VO$_2$F (vanadium dioxyfluoride) in Cc by DFT (LDA) → heat of formation -2.70 eV atom⁻¹
Mo$_3$C$_2$ in P6$_3$/mmc by SCAN → electronic density of states near the Fermi level (within about 0.2 eV) 0.572 states/eV per atom
KAs$_4$O$_6$(N$_3$) in P6/mmm, gap: HSE06, wavelength: 589, thickness: 500 by r2SCAN+rVV10 with independent particles and HSE06's gap, where absorption reaches 1 per μm (remark: by direct transitions alone, 0.28 eV above the indirect gap) → absorption onset (α = 1 μm⁻¹) 4.52 eV
Rb$_3$AuO (rubidium auride oxide) in R$\bar{3}$c by DFT (r2SCAN) → total magnetic moment per atom 0.00 μB per atom
CaMgAs in P4/nmm by DFT (r2SCAN) → maximum atomic magnetic moment μ$_{max}$ 0.22 μ_B, net magnetization 0.17 T, absolute spin polarisation at the Fermi level 94 %
defect chalcopyrite HgGa2S4 in I-4 by DFT-PBEsol → atomic volume 22.2 Å3/atom; vs observed: volume = 22.21 Å³/atom (diffraction)
CsTlCl2 in Fm-3m by HSEsol → calculated electronic band gap 4.74 eV
Ac3Ir in R-3m by DFT (r2SCAN) → total magnetic moment per atom 0.07 μB per atom
Ni$_7$Cu$_3$Te$_2$ in P$\bar{4}$m2 by DFT-PBE → total magnetic moment per atom 0.00 μB per atom
MoTc$_3$AlB$_4$ in Pmm2 by a learned potential, which relaxed it where DFT didn't → MLIP equilibrium volume V$_0$ 10.22 Å3/atom, MLIP formation energy of the MLIP-relaxed structure -0.421 eV atom⁻¹, MLIP E$_{hull}$ (MLIP-relaxed structure) 28 meV atom⁻¹
CaAl$_2$SiO$_6$ in C2 by DFT (r2SCAN) → atomic volume 10.5 Å3/atom
La$_2$RhIn$_8$ in P4/mmm by DFT (r2SCAN) → atomic volume 25.2 Å3/atom; vs observed: volume = 24.77 Å³/atom (293 K, diffraction)
CaVO$_3$ in C2/c by DFT (r2SCAN) → crystallographic density D$_x$ 3.55 g/cm³, formation energy ΔE$_{cp}$ relative to the most competing phases 133 meV atom⁻¹, crystal binding energy relative to isolated atoms 5.95 eV atom⁻¹; vs observed: CaVO3 (perovskite type, Pnma): density = 4.291 g/cm³ (X-ray cell volume)
ZrGeTe$_4$ in Cmc2$_1$ by r2SCAN, of the electrons alone, at long wavelengths → birefringence δ 0.785, refractive index 3.670
TiWB$_4$ in Immm by DFT (r2SCAN) → crystallographic density D$_x$ 8.90 g/cm³, formation energy ΔE$_{cp}$ relative to the most competing phases 89 meV atom⁻¹, crystal binding energy relative to isolated atoms 6.87 eV atom⁻¹, electronic density of states at the Fermi level N(E$_F$) 0.30 per eV per atom
La$_2$CuTiO$_6$ in P2/m by r2SCAN+U → maximum atomic magnetic moment μ$_{max}$ 0.59 μ_B, net magnetization 0.00 T, energy of the lowest non-ferromagnetic order relative to the ferromagnetic state -129 meV per magnetic atom
GaB$_3$P$_4$ in P$\bar{4}$3m by DFT-PBEsol → incompressibility 139 GPa
B2 CuSc in Pm-3m by DFT-PBEsol → crystallographic density D$_x$ 5.448 g/cm³, mean nearest-neighbour distance 2.780 Å, unit cell dimension a 3.210 Å, average distance from the Sc site to its 8 nearest neighbors 2.780 Å; vs observed: a = 3.256 Å (CsCl type, 298 K)
A15 V$_3$Au by DFT (r2SCAN) → atomic volume 14.2 Å3/atom; vs observed: V3Au (Pm-3m): volume = 15.57 Å³/atom (diffraction)
LiFeO$_2$ (lithium iron(III) oxide) in P4$_3$2$_1$2 by r2SCAN+U → total magnetic moment per atom 0.00 μB per atom
ScWIr$_2$B$_2$ in P$\bar{6}$2m by DFT (r2SCAN) → crystallographic density D$_x$ 14.30 g/cm³, crystal binding energy relative to isolated atoms 7.18 eV atom⁻¹, electronic density of states at the Fermi level N(E$_F$) 0.15 per eV per atom
rock-salt titanium carbide, external pressure of 9 GPa by DFT (r2SCAN) (remark: without LO-TO splitting) → maximum zone-center phonon frequency (no LO-TO splitting) 540 cm-1
LiAu$_2$Bi in Cmcm by DFT (r2SCAN) → r2SCAN electron-phonon resistivity at room temperature in the lowest-resistivity direction 17.70 μΩ·cm
CsK$_2$LiSe$_4$ in I4/mcm by DFT (r2SCAN) → atomic volume 35.7 Å3/atom